| Crystal | Space group | Case | expt. | Theory | net magnetization [μB per atom] |
|---|---|---|---|---|---|
| MgZrO3 | R3c | - | - | DFT-r2SCAN | 0.00 |
| Ni3PdSi4 | Pm | - | - | DFT-r2SCAN | 0.00 |
| Ce2SeBr2 | R-3m | - | - | r2SCAN+rVV10 | 0.48 |
| tetragonal intermetallic Fe2PtPdNi2(110) | #123 | thickness t = 3.7 Å | - | DFT-HSE06 | 1.56 |
| orthorhombic gadolinium lutetium oxide GdLuO3(001) | #62 | thickness t = 5.6 Å | - | DFT-HSE06 | 1.40 |
| orthorhombic intermetallic ScMn6Ga6 | #44 | - | - | DFT-r2SCAN | 0.00 |
| monoclinic RbHgAuSnTe4 | #5 | - | - | DFT-r2SCAN | 0.00 |
| monoclinic sodium palladium carbide Na2PdC4 | #12 | - | - | DFT-HSE06 | 0.00 |
| α-ZrNI | #59 | - | - | rev-vdW-DF2 | 0.00 |
| tetragonal intermetallic TiVRu2 | #123 | - | - | DFT-r2SCAN | 0.16 |
| rhombohedral sodium manganese chromium sulfide Na3MnCr3S8 | #166 | - | - | DFT-r2SCAN | 0.80 |
| hexagonal intermetallic La8CoIn3 | #186 | - | - | DFT-r2SCAN | 0.00 |
| orthorhombic titanium nickel nitride Ti3NiN | #63 | - | - | DFT-r2SCAN | 0.00 |
| hexagonal titanium germanide Ti5Ge | #189 | - | - | DFT-r2SCAN | 0.00 |
| Ag2MnTeO6 | R3 | - | - | DFT-HSE06 | 0.30 |
| tetragonal UAsS | #139 | - | UAsS (P4/nmm): saturation moment per atom = 0.39 μB (4.2 K, spontaneous moment from easy-axis magnetisation) | DFT-HSE06 | 0.92 |